Simulation summary

With DFT-PBEsol, we obtain for B1 zinc(II) oxide (remark: without LO-TO splitting) a highest phonon wavenumber at q = 0 (without LO–TO splitting) of 236 cm^-1. In the lab, ZnO (P63mc) shows a highest zone-centre phonon of 551.7 cm⁻¹ (single crystal, 10 K, inelastic neutron scattering). Calculations on monoclinic NaSi2BO6 (C2) with DFT-r2SCAN (remark: without LO-TO splitting) yield a highest phonon wavenumber at q = 0 (without LO–TO splitting) of 1184 cm^-1. With DFT-PBEsol, we obtain for rock-salt indium(III) phosphide (Fm-3m) (remark: without LO-TO splitting) a highest phonon wavenumber at q = 0 (without LO–TO splitting) of 173 cm^-1. As measured, InP (zinc blende (B3), F-43m) has a highest zone-centre phonon of 306.9 cm⁻¹ (confocal micro-Raman). With PET-MAD-S 1.6+D3(BJ) (machine-learned potential), we obtain for CdI2-type platinum(IV) oxide ((0001) plane strained biaxially by +3.6%) (remark: without LO-TO splitting) a highest phonon wavenumber at q = 0 (without LO–TO splitting) of 539 cm^-1. As measured, unstrained PtO2 (α, P-3m1) has a highest zone-centre phonon of 560 cm⁻¹ (Eg, highest of Raman-active modes only, Raman scattering). Calculations on rock-salt RbCl (Fm-3m) with DFT-PBEsol (remark: without LO-TO splitting) yield a highest phonon wavenumber at q = 0 (without LO–TO splitting) of 114 cm^-1. When RbCl (Fm-3m) is measured, the highest zone-centre phonon is 118 cm⁻¹ (film, far-infrared transmission). With DFT-PBE, we obtain for tetragonal ordered W0.5Mo0.5O3 (P4/mmm) (remark: without LO-TO splitting) a highest phonon wavenumber at q = 0 (without LO–TO splitting) of 967 cm^-1. Calculations on monoclinic ordered Cs0.2Na0.2Li0.6Cl (Pm) with DFT-r2SCAN (remark: without LO-TO splitting) yield a highest phonon wavenumber at q = 0 (without LO–TO splitting) of 410 cm^-1. With DFT-PBEsol, we obtain for α-magnesium antimonide (under 2 GPa pressure) (remark: without LO-TO splitting) a highest phonon wavenumber at q = 0 (without LO–TO splitting) of 256 cm^-1. Calculations on cubic RhGa (P2_13) with DFT-PBEsol (remark: without LO-TO splitting) yield a highest phonon wavenumber at q = 0 (without LO–TO splitting) of 262 cm^-1. Calculations on fergusonite-type samarium tantalate with DFT-r2SCAN (remark: without LO-TO splitting) yield a highest phonon wavenumber at q = 0 (without LO–TO splitting) of 818 cm^-1. Calculations on rutile FeF2 (P42/mnm) (+3.38% shear strain between [110] and [001]) with DFT-PBE (remark: without LO-TO splitting) yield a highest phonon wavenumber at q = 0 (without LO–TO splitting) of 460 cm^-1. As measured, unstrained FeF2 (P42/mnm) has a highest zone-centre phonon of 496 cm⁻¹ (polarized Raman scattering at room temperature). Calculations on hexagonal-diamond germanium with DFT-PBEsol (remark: without LO-TO splitting) yield a highest phonon wavenumber at q = 0 (without LO–TO splitting) of 284 cm^-1. In the lab, it shows a highest zone-centre phonon of 299 cm⁻¹ (4-layer polytype, powder, Raman). Calculations on half-Heusler niobium iron antimonide with DFT-PBEsol (remark: without LO-TO splitting) yield a highest phonon wavenumber at q = 0 (without LO–TO splitting) of 271 cm^-1. With PET-OMat-S (machine-learned potential), we obtain for half-Heusler ZrNiGe (F-43m) (remark: without LO-TO splitting) a highest phonon wavenumber at q = 0 (without LO–TO splitting) of 245 cm^-1. Calculations on delta-titanium mononitride ((110) plane strained biaxially by +1.5%) with MEAM (force field) (remark: without LO-TO splitting) yield a highest phonon wavenumber at q = 0 (without LO–TO splitting) of 543 cm^-1. With r2SCAN+rVV10, we obtain for monoclinic Zr(SCN)2S (C2/m) (remark: without LO-TO splitting) a highest phonon wavenumber at q = 0 (without LO–TO splitting) of 2104 cm^-1.